DFT results

Ti2NiAu (#99), biaxially strained by +1.2% in the (100) plane by DFT-r2SCAN => lattice constant c 6.097 Å, density 9.576 g/cc, mean distance to the closest neighbouring atom 2.627 Å, minimum first-shell distance around Ti 2.527 Å, distance from Ti to its farthest first-shell neighbor 3.303 Å, (100) out-of-plane strain -1.446 %
Ba3Lu4O9 (R3), +2.4% biaxial strain in the (10-10) plane by DFT-r2SCAN => lattice constant c 25.46 Å, density 7.825 g/cc, mean distance to the closest neighbouring atom 2.288 Å, minimum first-shell distance around O 2.158 Å, distance from O to its farthest first-shell neighbor 2.400 Å, (10-10) out-of-plane strain -1.604 %; vs measured: unstrained Ba3Lu4O9 (R3): a = 6.03, c = 24.753 Å (diffraction)
Hf3PdNi2 (P4/mmm) by DFT-r2SCAN (remark: doubtful) => lattice constant c 9.776 Å